First-principles data

With r²SCAN with HSE06 band edges, we obtain for ordered MgSe$_{0.8}$S$_{0.2}$ (Immm) a p-type pinning energy E$_{pin}$(p) − E$_{VBM}$ of -0.09 eV and an n-type pinning energy below the conduction band minimum of -0.18 eV.
Calculations on Pt$_3$Cu$_7$ (Cm) with PBEsol yield a crystallographic density D$_x$ of 13.59 g/cc, a mean nearest-neighbour (NN) spacing of 2.519 Å, a unit-cell edge length a of 15.57 Å, a cell parameter along the b axis of 2.674 Å, a c of 6.208 Å and a conventional-cell β of 103.0 degrees.
With r2SCAN, we obtain for Cr$_4$Al$_{13}$Ge$_4$ (F$\bar{4}$3m) a per-atom electron population of the occupied Cr(3d) states of 5.6, a chromium 3d band centre (filled states only, Fermi level at zero) of -2.07 eV, a per-atom electron population of the occupied Al(3p) states of 2.0, an aluminum 3p band centre (filled states only, Fermi level at zero) of -4.35 eV, a per-atom electron population of the occupied Ge(4s) states of 1.2 and a germanium 4s band centre (filled states only, Fermi level at zero) of -9.44 eV.
With r²SCAN+rVV10 shifted to the HSE06 gap, we obtain for Tl$_2$TaBr$_4$Cl$_2$ (C2/m) a static refractive index n(0) of 2.19, an ε$_{inf}$ of 4.78, an index of refraction n for 589 nm light of 2.24, a birefringence in the long-wavelength limit of 0.031, a birefringence at 589 nm of 0.250 and a direct absorption edge (α = 1 μm⁻¹) of 1.64 eV.
Calculations on Pb$_3$Sn$_3$SeS$_5$ (Cm) with HSE06 yield a calculated energy gap of 0.76 eV.
With HSE06, we obtain for CuCoPtS$_4$ (Imma) a calculated energy gap of 1.12 eV.
With B3LYP, we obtain for Mn$_3$O$_4$ (I4$_1$/amd) (remark: in its own antiferromagnetic order) a net magnetic moment μ of 0.00 μ_B/atom. Experimentally, Mn3O4 (I41/amd) has a saturation moment per atom of 0.2643 μB (spinel, single crystal, magnetometry).
Calculations on a Mg self-interstitial ($\mathrm{Mg_{i}}$) in Mg$_2$Ti$_3$O$_8$ (P6$_3$mc) with r²SCAN with HSE06 band edges (remark: further charges may be stable) yield a number of unpaired electrons in the +2 charge state of 0.00 and a number of unpaired electrons in the +1 charge state of 1.
With r2SCAN, we obtain for monoclinic BiIr4S8 (C2/m, monoclinic) a Drude plasma energy ħΩ_p of 1.74 eV, a root-mean-square Fermi velocity of 7.68 ×10⁵ m/s, a ρ$_{0λ}$ product of 126 ×10⁻¹⁶ Ω m², a minimum plasma frequency of 0.16 eV, a largest principal plasma frequency of 2.94 eV and a figure of merit ρλ along the optimal transport axis of 44.0 ×10⁻¹⁶ Ω m².
With r2SCAN, we obtain for Zr$_2$Mn$_2$Ge$_2$C (I4/mmm) a rigidity modulus of 80.0 GPa, an E of 195 GPa, a Poisson's ratio ν of 0.22, a crystallographic density D$_x$ of 6.89 g/cc, a hydrostatic bulk modulus of 117 GPa and a Ranganathan–Ostoja-Starzewski anisotropy index of 0.50.
With r2SCAN, we obtain for Ta$_4$CoBe (P4/mcc) a calculated energy gap of 0.00 eV.
With r2SCAN, we obtain for Ag$_6$ZnAl$_2$ (C2/c) an EFG tensor eigenvalue V$_{zz}$ for Zn of 0.64 ×10²¹ V/m², a (V$_{xx}$ − V$_{yy}$)/V$_{zz}$ at the Zn site of 0.95, a magnitude of the Zn quadrupole coupling constant of 1.87 MHz, a highest NQR transition frequency for Zn of 0.500 MHz, an EFG tensor eigenvalue V$_{zz}$ for Al of -0.44 ×10²¹ V/m² and a (V$_{xx}$ − V$_{yy}$)/V$_{zz}$ at the Al site of 0.23.
With r²SCAN+U, we obtain for FePaGe$_2$O$_8$ (I$\bar{4}$m2) a density-of-states mass of conduction electrons of 23 mₑ, an effective density of states for electrons at T = 300 K of 2.7e+21 per cm³, a gap to the next-higher conduction band in the same spin channel of 0.00 eV, an effective hole mass of 2.3 mₑ, a DOS effective mass m*$_{DOS}$ (holes) of 6.1 mₑ and an effective density of states in the valence band at 300 K of 3.8e+20 per cm³.
With r²SCAN + SOC, we obtain for ordered ZnTe$_{0.5}$Se$_{0.5}$ (P$\bar{4}$m2) a split-off energy Δ$_{so}$ of 0.66 eV, a spin splitting ΔE$_{VB}$ of 0.00 meV and a spin splitting Δ$_{CB}$ of 0.00 meV.
Calculations on CsLiBi$_2$Se$_4$ (Cmcm) with r²SCAN+rVV10 yield an E_above_hull of 21 meV per atom, an E$_{coh}$ of 3.15 eV/atom, a crystallographic density D$_x$ of 6.21 g/cc and a heat of formation with spin-orbit effects included of -0.792 eV/atom.
Calculations on ZrVO4 (P2/c) with r²SCAN+U yield a mean atomic volume of 10.4 A^3/atom.
Calculations on Pb$_3$Cu$_3$(PO$_4$)$_4$ (C2/c) with r2SCAN yield an elastic stiffness C46 of -10.3 GPa.
With HSE06, we obtain for Cr2Zn (I4/mmm) (remark: not the ground state; doubtful) a mean atomic volume of 12.2 A^3/atom.
With r²SCAN with HSE06 band edges, we obtain for In incorporated on the Ge sublattice ($\mathrm{In_{Ge}}$) in Ca$_3$Ge$_4$ (P6$_3$/m) (6h site at (0.37, 0.06, 0.25)) a zero-phonon energy for hole capture at a centre of charge -1 of 0.38 eV, a Franck–Condon shift for hole capture at charge -1 of 0.09 eV, an emission maximum assuming radiative hole capture by a center of charge -1 of 0.30 eV and an emission FWHM at 300 K for hole capture in charge state -1 of 0.16 eV.
With r²SCAN+U, we obtain for NiTi$_2$O$_2$(PO$_4$)$_2$ (P2$_1$/c) (T = 600 K) a phononic part of the thermal conductivity of 3.3 W/mK, a κ$_{lat}$ without phonon-isotope scattering of 3.3 W/mK, a phonon thermal conductivity κ$_{ph}$ in grains of size 100 nm of 2.8 W/mK, a phonon thermal diffusivity D$_{ph}$ of 1.0 mm²/s, an isochoric volumetric heat capacity of 3.14 MJ/(m³ K) and a C$_v$-weighted anharmonic phonon linewidth as % of frequency of 3.4.
Calculations on AlB$_2$ (P6/mmm) with r2SCAN yield a rigidity modulus of 125 GPa and an E of 309 GPa. As measured, it has a Young's modulus of 412 GPa.
With r²SCAN+U, we obtain for NaNpMo$_2$O$_8$ (I$\bar{4}$) a local magnetic moment on Np of 3.45 μB.
With r2SCAN, we obtain for Nb8Ni2PdSb4 (I-42m) a bare Drude plasma energy of 2.28 eV, a smallest eigenvalue of the unscreened plasma frequency tensor of 1.78 eV, a lowest bulk plasmon energy of 19.23 eV, a solar-weighted absorptance of an optically thick sample of 42 %, a light transmittance τ$_v$ of a 10 nm layer of 19 % and a width of the photon-energy range with hyperbolic dispersion of 0.00 eV.
Calculations on Ni (R$\bar{3}$m) with PBEsol+DMFT yield a max. long-lived d moment (PM state) of 0.320 μB, a highest instantaneous on-site magnetic moment of the d electrons of 1.041 μB and a quasiparticle mass enhancement factor m*/m$_b$ of 2.234.
Calculations on trigonal K2 Lu1 O8 Rb1 V2 (No. 164) with r2SCAN yield a shortest V–O bond length of 1.65 Å, a shortest Lu–O bond length of 2.20 Å, a shortest K–O bond length of 2.60 Å and a shortest Rb–O bond length of 3.06 Å.
With r²SCAN+rVV10, we obtain for triclinic C14H11EuN2O11 (No. 2) a calculated minimum direct energy gap of 0.64 eV.
Calculations on VPd$_5$Pt$_6$ (Immm) with r2SCAN yield a magnetisation μ$_{0M}$ of 0.010 T and a Fermi-level spin polarization of 11 %.
Calculations on CaCdMo$_2$O$_8$ (I$\bar{4}$) with r2SCAN yield a mean atomic volume of 12.7 A^3/atom.
With r2SCAN, we obtain for EuSi (Cmcm) a rigidity modulus of 37.7 GPa, an E of 91.8 GPa, a Poisson's ratio ν of 0.22, a crystallographic density D$_x$ of 5.99 g/cc, a hydrostatic bulk modulus of 54.1 GPa and a Ranganathan–Ostoja-Starzewski anisotropy index of 0.49. Experimentally, it has a density of 5.693 g/cm³ (X-ray).
Calculations on a neutral Rh-site vacancy ($\mathrm{V_{Rh}}$) in Ca$_2$RhPt$_3$ (R$\bar{3}$m) (24 atoms/cell) with r²SCAN+D3(BJ)-ATM yield a near-Fermi-level density of states (DOS, window half-width ≈ 0.4 eV) of 0.511 states/eV per atom.
Calculations on ZnSm2Y (P4mm, tetragonal) (on the lattice of MgSm2Y) with PET-OMat-S (machine-learned potential) (remark: without LO-TO splitting) yield a highest phonon wavenumber at q = 0 (without LO–TO splitting) of 116 cm-1.
Calculations on WFe$_2$ (Fd$\bar{3}$m) with LDA yield a net magnetic moment μ of 0.67 μ_B/atom.